r2SCAN run on orthorhombic MnIr3 in No. 65 finished: V/N = 14.0 Å³ per atom
r2SCAN run on r-boron nitride finished: G-modulus = 93 GPa, E-modulus = 226 GPa; vs expt.: BN (hexagonal, P63/mmc): Young's modulus = 85.22 GPa (ceramic, 297 K, hot-pressed, 97% BN, parallel to molding pressure); BN (zincblende, F-43m): shear modulus = 410 GPa (ceramic, resonance ultrasound spectroscopy with micromechanics correction)
rVV10 run on trigonal Nb2W2S7Te in No. 156 finished: E_form = -0.88 eV atom⁻¹
EV93 run on cubic Mg3ZnO4 in No. 215, at a pressure of 16 GPa finished: calculated bandgap = 3.66 eV